First-principles data

β-strontium cyanamide (space group R-3m)
functional: HSE06
unit cell dimension a: 3.986 angstrom
cell parameter along the c axis: 15.09 angstrom
theoretical density: 3.063 g cm⁻³
mean nearest-neighbor separation: 1.580 angstrom
shortest center-to-vertex distance in the C coordination polyhedron: 1.228 angstrom
maximum first-shell bond length around carbon: 1.228 angstrom
experiment: a = 3.973, c = 15.028 Å (293 K, diffraction)

KCuC2 (space group P42/mmc)
functional: HSE06
unit cell dimension a: 4.920 angstrom
cell parameter along the c axis: 7.825 angstrom
theoretical density: 2.221 g cm⁻³
mean nearest-neighbor separation: 1.881 angstrom
experiment: a = 4.91, c = 7.608 Å (298 K, time-of-flight neutron powder diffraction)

monoclinic Ge5C3 (space group Cm), biaxially strained by +1% in the (001) plane
functional: r2SCAN
unit cell dimension a: 11.11 angstrom
cell parameter along the b axis: 3.444 angstrom
cell parameter along the c axis: 6.187 angstrom
theoretical density: 5.660 g cm⁻³
mean nearest-neighbor separation: 1.921 angstrom
shortest center-to-vertex distance in the C coordination polyhedron: 1.576 angstrom

monoclinic ordered GaP0.5Sb0.5 (space group C2/m)
functional: PBEsol
unit cell dimension a: 6.357 angstrom
cell parameter along the b axis: 3.665 angstrom
cell parameter along the c axis: 7.096 angstrom
theoretical density: 6.155 g cm⁻³
mean nearest-neighbor separation: 2.621 angstrom
cell angle beta (conventional cell): 107.5 deg

trigonal Mg2CdZn3O6 (space group P3m1)
functional: r2SCAN
unit cell dimension a: 3.050 angstrom
cell parameter along the c axis: 15.05 angstrom
theoretical density: 6.205 g cm⁻³
mean nearest-neighbor separation: 2.140 angstrom

monoclinic RbBa2P5O15 (space group Pc)
functional: MS2
unit cell dimension a: 8.719 angstrom
cell parameter along the b axis: 7.337 angstrom
cell parameter along the c axis: 13.947 angstrom
β: 128.56 deg

rhombohedral RaSrO2 (space group R-3m)
functional: r2SCAN
unit cell dimension a: 3.834 angstrom
cell parameter along the c axis: 19.02 angstrom
theoretical density: 7.112 g cm⁻³
mean nearest-neighbor separation: 2.683 angstrom
mean bond length at the O site for 6-fold coordination: 2.725 angstrom

orthorhombic Sr2Ru4Si2AsP (space group Amm2)
functional: r2SCAN
unit cell dimension a: 5.913 angstrom
cell parameter along the b axis: 5.912 angstrom
cell parameter along the c axis: 10.52 angstrom
theoretical density: 6.697 g cm⁻³
mean nearest-neighbor separation: 2.523 angstrom
shortest center-to-vertex distance in the P coordination polyhedron: 2.308 angstrom

cubic yttria (space group Ia-3)
functional: vdW-DF3-opt2
unit cell dimension a: 10.595 angstrom
experiment: a = 10.604 Å (bixbyite)

Hg3AsS4Br (space group P63mc)
functional: revTPSS
unit cell dimension a: 7.487 angstrom
cell parameter along the c axis: 9.603 angstrom
experiment: a = 7.437, c = 9.347 Å (single crystal, 293 K, single-crystal X-ray diffraction)

chalcopyrite zinc tin arsenide
functional: LAK
unit cell dimension a: 5.975 angstrom
cell parameter along the c axis: 11.985 angstrom
experiment: a = 5.852 Å

NaAlGe (space group P4/nmm)
functional: rev-vdW-DF2
unit cell dimension a: 4.166 angstrom
cell parameter along the c axis: 7.364 angstrom
experiment: a = 4.163, c = 7.415 Å (anti-PbFCl type, tetragonal, XRD)